* CoNiBe2 (P4/mmm, tetragonal): r2SCAN modulus of elasticity in shear 136.3 GPa, elastic modulus (E) 335 GPa
* TiFe (Pm-3m, cubic): r2SCAN bulk modulus B_0 207 GPa
* Ti2H (Pn-3m, cubic): r2SCAN ΔE_f -0.2 eV atom⁻¹
* rocksaline MgMoN2: PBEsol cell length a 2.899 angstrom, c 10.51 angstrom, density ρ 6.440 g/cm3, average nearest-neighbor distance ⟨d_NN⟩ 2.118 angstrom, distance from molybdenum to the closest atom in its first coordination shell 2.108 angstrom, longest Mo–neighbour distance in the first coordination sphere 2.108 angstrom; vs expt.: a = 2.911, c = 10.55 Å (298 K, diffraction)
* BiInS2 (P21/m): derived from the RPA on formation and cohesion (on PBEsol's orbitals) random-phase approximation (RPA) formation energy E_f normalized per S atom -1.00 eV
* ScBeP (I4_1md, tetragonal): r2SCAN density ρ 3.42 g/cm3, formation energy with respect to competing phases 71 meV per atom, cohesive energy per atom 4.79 eV atom⁻¹, N(E_F) 0.04 per eV per atom
* TiAs (P63/mmc): r2SCAN magnetization M 0.0 μ_B/atom
* Os2HfGa (Fm-3m, cubic): r2SCAN volume 15 A^3/atom
* ordered Rb0.5Na2.5As (P-3m1, trigonal): HSE06 calculated band gap E_g 0.3 eV
* K2MgSiS4 (I-4, tetragonal): r2SCAN+rVV10 calculated band gap E_g 4.1 eV
* Li8AlN (P3m1, trigonal), compare: mixture: PBEsol GGA-PBEsol atomic volume 18.07 A^3/atom, PBEsol formation energy -0.253 eV atom⁻¹
* LuSe3 (Cmcm): r2SCAN+rVV10, for the best-conducting or the mean polarisation lowest plasmon energy (best-conducting or mean polarization) 19.32 eV
* Al2V3Mo7O18 (P1): r2SCAN+U maximum local moment m_max 1.65 μ_B, saturation magnetic polarisation J_s 0.11 T, energy of the lowest non-ferromagnetic order relative to the ferromagnetic state -207 meV per magnetic atom
* LiFePd2 (P4/mmm, tetragonal): r2SCAN volume 13 A^3/atom
* Ba2LaVO6 (Cmc2_1, orthorhombic): HSE06 calculated band gap E_g 4.3 eV
* CuPt-type PtAg: PBEsol electron-phonon resistivity at 300 K 4 μΩ-cm
* ScTiGe4 (Amm2, orthorhombic): r2SCAN magnetization M 0.0 μ_B/atom
* D022 TiAl3, 6 GPa: r2SCAN electron-phonon resistivity at 300 K 8 μΩ-cm; vs expt.: TiAl3 (I4/mmm): resistivity = 20 μΩ cm (film, approximate value)
* rock salt LiI: LDA calculated band gap E_g 4.3 eV; vs expt.: band gap = 6.1 eV (NaCl structure)
* A-site-ordered perovskite CaCu3Mn4O12: r2SCAN maximum local moment m_max 2.42 μ_B, saturation magnetic polarisation J_s 0.57 T, energy of the lowest non-ferromagnetic order relative to the ferromagnetic state 15 meV per magnetic atom
* ordered Mg0.25Zn0.75Te (P-43m, cubic): r2SCAN+D3(BJ) (remark: doubtful: it includes the strain energy of another functional's geometry) excess enthalpy over a mechanical mixture of F-43m ZnTe and F-43m MgTe 15.55 meV per atom
* Na2LiScO2(N3)2 (C2/m, monoclinic), compare: mixture: LDA LDA equilibrium volume 10.79 A^3/atom, E_form calculated within the LDA -1.286 eV atom⁻¹
* Zn2CoMoO6 (R3, rhombohedral): r2SCAN+U magnetization M 0.0 μ_B/atom
* kesterite Cu2ZnGeS4 (I-4): r2SCAN+rVV10 ΔE_f -0.6 eV atom⁻¹
* SrSi (Cmcm, orthorhombic): PBEsol density ρ 3.585 g/cm3, average nearest-neighbor distance ⟨d_NN⟩ 2.844 angstrom, cell length a 4.746 angstrom, unit cell dimension b 11.28 angstrom, c 4.005 angstrom, average distance from the Sr site to its 15 nearest neighbors 3.615 angstrom; vs expt.: density = 3.47 g/cm³ (CrB type (CaSi isotype), single crystal, X-ray density), a = 4.83, b = 11.33, c = 4.04 Å (diffraction, on the paper's own axes)
* perovskite KMgF3 (Pm-3m), +1.6% biaxial strain in the (001) plane: PBEsol density ρ 3.072 g/cm3, average nearest-neighbor distance ⟨d_NN⟩ 2.169 angstrom, distance from magnesium to the closest atom in its first coordination shell 1.979 angstrom, longest Mg–neighbour distance in the first coordination sphere 2.028 angstrom, relative change in the (001) interplanar spacing -0.857 %; vs expt.: unstrained KMgF3 (perovskite, Pm-3m): density = 3.151 g/cm³ (single crystal, 298 K, bulk density)
* LiMgSCl (Pmn2_1, orthorhombic): r2SCAN, for one domain at 0 K unsigned longitudinal piezoelectric modulus d in the c direction 15.1 pC/N
* TlLaOSe (P4/nmm, tetragonal): r2SCAN ΔE_f -2.3 eV atom⁻¹
* K2GaF5 (P4/mmm, tetragonal): r2SCAN+rVV10 density ρ 3.08 g/cm3, formation energy with respect to competing phases 37 meV per atom, cohesive energy per atom 4.21 eV atom⁻¹
* NaBeH3 (Pnma): HSE06 magnetization M 0.0 μ_B/atom
* GaAl2As2Sb (I-4m2, tetragonal): PBEsol ΔE_f -0.3 eV atom⁻¹
* AuCl (P42/ncm): PET-MAD-S 1.6+D3(BJ) (machine-learned potential) volume 25 A^3/atom